compound  symmetry  case  method  result  measured
tantalum pentoxide  I-4  -  r2SCAN, harmonic  r2SCAN frequency of the lowest optical mode at Γ (negative values denote imaginary frequencies) 36 cm^-1; highest Γ-point phonon frequency without LO-TO splitting (r2SCAN) 1021 cm^-1; lowest cell-doubling phonon frequency (r2SCAN, negative if imaginary) 30 cm^-1; most negative vibrational frequency with the r2SCAN meta-GGA (0 if all frequencies are real) 0 cm^-1; ω_max (r2SCAN) 1059 cm^-1; average phonon frequency (r2SCAN) 372 cm^-1  -
FrBHBr3  Pnma  -  r2SCAN+rVV10, harmonic  r2SCAN frequency of the lowest optical mode at Γ (negative values denote imaginary frequencies) 19 cm^-1; highest Γ-point phonon frequency without LO-TO splitting (r2SCAN) 2683 cm^-1; lowest cell-doubling phonon frequency (r2SCAN, negative if imaginary) 4 cm^-1; most negative vibrational frequency with the r2SCAN meta-GGA (0 if all frequencies are real) 0 cm^-1; ω_max (r2SCAN) 2684 cm^-1; average phonon frequency (r2SCAN) 391 cm^-1  -
perovskite TmScO3  -  -  r2SCAN, harmonic  r2SCAN frequency of the lowest optical mode at Γ (negative values denote imaginary frequencies) 76 cm^-1; highest Γ-point phonon frequency without LO-TO splitting (r2SCAN) 678 cm^-1; lowest cell-doubling phonon frequency (r2SCAN, negative if imaginary) -16 cm^-1; most negative vibrational frequency with the r2SCAN meta-GGA (0 if all frequencies are real) -16 cm^-1; ω_max (r2SCAN) 716 cm^-1  -
Re3SnAs6  R-3m  element: Sn  r2SCAN+rVV10, harmonic  r2SCAN frequency of the lowest optical mode at Γ (negative values denote imaginary frequencies) 73 cm^-1; highest Γ-point phonon frequency without LO-TO splitting (r2SCAN) 273 cm^-1; lowest cell-doubling phonon frequency (r2SCAN, negative if imaginary) 70 cm^-1; most negative vibrational frequency with the r2SCAN meta-GGA (0 if all frequencies are real) 0 cm^-1; ω_max (r2SCAN) 282 cm^-1; average phonon frequency (r2SCAN) 189 cm^-1  -
PbI2  Fm-3m  -  r2SCAN+rVV10, harmonic  r2SCAN frequency of the lowest optical mode at Γ (negative values denote imaginary frequencies) 36 cm^-1; highest Γ-point phonon frequency without LO-TO splitting (r2SCAN) 91 cm^-1; lowest cell-doubling phonon frequency (r2SCAN, negative if imaginary) -32 cm^-1; most negative vibrational frequency with the r2SCAN meta-GGA (0 if all frequencies are real) -32 cm^-1; ω_max (r2SCAN) 104 cm^-1  PbI2 (layered hexagonal, P-3m1): highest zone-centre phonon 94.1 cm⁻¹ (film, 300 K, Raman)
CsNbI4Cl2  I-4m2  -  r2SCAN, harmonic  r2SCAN frequency of the lowest optical mode at Γ (negative values denote imaginary frequencies) -20 cm^-1; highest Γ-point phonon frequency without LO-TO splitting (r2SCAN) 345 cm^-1; lowest cell-doubling phonon frequency (r2SCAN, negative if imaginary) -8 cm^-1; most negative vibrational frequency with the r2SCAN meta-GGA (0 if all frequencies are real) -20 cm^-1; ω_max (r2SCAN) 374 cm^-1  -
K2NbO3(OH)  Pc  -  r2SCAN, harmonic  r2SCAN frequency of the lowest optical mode at Γ (negative values denote imaginary frequencies) 35 cm^-1; highest Γ-point phonon frequency without LO-TO splitting (r2SCAN) 3762 cm^-1; lowest cell-doubling phonon frequency (r2SCAN, negative if imaginary) 23 cm^-1; most negative vibrational frequency with the r2SCAN meta-GGA (0 if all frequencies are real) 0 cm^-1; ω_max (r2SCAN) 3762 cm^-1; average phonon frequency (r2SCAN) 462 cm^-1  -
YFe4P12  Im-3  -  r2SCAN, harmonic  r2SCAN frequency of the lowest optical mode at Γ (negative values denote imaginary frequencies) 101 cm^-1; highest Γ-point phonon frequency without LO-TO splitting (r2SCAN) 418 cm^-1; lowest cell-doubling phonon frequency (r2SCAN, negative if imaginary) 86 cm^-1; most negative vibrational frequency with the r2SCAN meta-GGA (0 if all frequencies are real) 0 cm^-1; ω_max (r2SCAN) 447 cm^-1; average phonon frequency (r2SCAN) 304 cm^-1  -